Calculated properties

Within B3LYP, pyrite-type RhSe$_{2}$ is found to have a magnetization M of 0.2 μ_B/atom.
FeInO$_{6}$Te (P4$_{2}$nm, #102) was studied in r2SCAN+U, where its magnetization M equals 0.0 μ_B/atom.
Within r2SCAN+rVV10, CsGdZnS3 (Cmcm) is found to have a magnetization M of 0.0 μ_B/atom.
BaNb$_{4}$O$_{11}$ (P6$_{3}$22, #182) was studied in DFT-r2SCAN, where its magnetization M equals 0.0 μ_B/atom.
Within WC, CoGeMnZr (F$\bar{4}$3m, #216) (on the lattice of TiMnCoGe) is found to have a magnetization M of 0.0 μ_B/atom.
CsKPuCl6 (Cc) was studied in r2SCAN+U, where its magnetization M equals 0.4 μ_B/atom.
Within DFT-r2SCAN, B$_{4}$C$_{3}$Co$_{4}$Y$_{3}$ (I4/mmm, #139) is found to have a magnetization M of 0.0 μ_B/atom.
Br$_{3}$PtS$_{4}$SbZr (P$\bar{1}$, #2) was studied in r2SCAN+rVV10, where its magnetization M equals 0.0 μ_B/atom.
In the lab, GdCrO4 (I41/amd) shows a saturation moment per atom of 1.312 μB (powder, 4 K, SQUID magnetometry at 9 T). Within r2SCAN+U, GdCrO4 (I4122) is found to have a magnetization M of 1.3 μ_B/atom.
Within r2SCAN+U, O$_{2}$W (Pbcn, #60) is found to have a magnetization M of 0.0 μ_B/atom.
Within DFT-r2SCAN, GdO$_{19}$Ta$_{7}$ (P$\bar{6}$c2, #188) (remark: the magnetic order is undecided) is found to have a magnetization M of 0.3 μ_B/atom.
LaCuOS (P4/nmm) was studied in DFT-r2SCAN, where its magnetization M equals 0.0 μ_B/atom.
Ag$_{3}$GeO$_{4}$ (P$\bar{1}$, #2) was studied in DFT-r2SCAN, where its magnetization M equals 0.0 μ_B/atom.
In the lab, Gd2Mo2O7 (cubic pyrochlore, Fd-3m) shows a saturation moment per atom of 1.436 μB (powder, 2.5 K, magnetisation). Gd$_{2}$Mo$_{2}$O$_{7}$ (I4$_{1}$/a, #88) was studied in r2SCAN+U, where its magnetization M equals 1.6 μ_B/atom.
Within r2SCAN+U, Cl$_{6}$SrU (R$\bar{3}$, #148) is found to have a magnetization M of 0.2 μ_B/atom.
AlBa$_{4}$Cu$_{7}$O$_{6}$Sc$_{2}$ (I4/mmm, #139) was studied in DFT-r2SCAN, where its magnetization M equals 0.0 μ_B/atom.